First-principles data

Within r²SCAN, Hf8C3N2 (C2/m) is found to have a volume per atom of 14.8 Å³/atom. Within HSE, beryllium nitride (P6_3/mmc, #194) is found to have a volume per atom of 6.7 Å³/atom. In experiments on Be3N2 (Ia-3), the volume is 6.75 Å³/atom (diffraction). MAX-phase Ti2AlN was studied in rev-vdW-DF2, where its volume per atom equals 13.1 Å³/atom. Within DFT-LDA, Hg1 Mg1 S2 (Cm, #8) ((001) plane strained biaxially by -1%) is found to have a volume per atom of 23.3 Å³/atom. Ru1 S4 Sr2 (I4/mmm, #139) was studied in vdW-DF-cx, where its volume per atom equals 22.3 Å³/atom. Within PET-OMat-S (machine-learned potential), MgSc2Co (P4/mmm) is found to have a volume per atom of 19.6 Å³/atom. Within r²SCAN, Au2 Ga4 Na1 (Pnma, #62) is found to have a volume per atom of 19.1 Å³/atom. Experiment gives it a volume of 19.05 Å³/atom (293 K, diffraction). Ga5 Ru2 Sr1 (Immm, #71) was studied in PET-OMat-S (machine-learned potential), where its volume per atom equals 19.3 Å³/atom. Within TM, C1 N3 Nb1 Ti3 (Amm2, #38) is found to have a volume per atom of 10.0 Å³/atom. Al1 Cr2 N1 (P6_3/mmc, #194) was studied in r²SCAN+rVV10, where its volume per atom equals 11.5 Å³/atom. Within r²SCAN+rVV10, I5 In2 K3 (C2/m, #12) is found to have a volume per atom of 42.4 Å³/atom. Within DFT-LDA, MgYZn2Al (I-4m2) is found to have a volume per atom of 18.5 Å³/atom. Co6 Ge4 Pt1 (P3m1, #156) ((0001) plane strained biaxially by -3%) was studied in r²SCAN (remark: doubtful), where its volume per atom equals 13.0 Å³/atom. Al1 Cu4 Mg1 (F-43m, #216) was studied in r²SCAN+SOC, where its volume per atom equals 13.3 Å³/atom. MoAs (P-6m2) was studied in r²SCAN, where its volume per atom equals 16.1 Å³/atom. Ag2 Li1 Nb1 S4 (P-42m, #111) was studied in LAK, where its volume per atom equals 29.0 Å³/atom.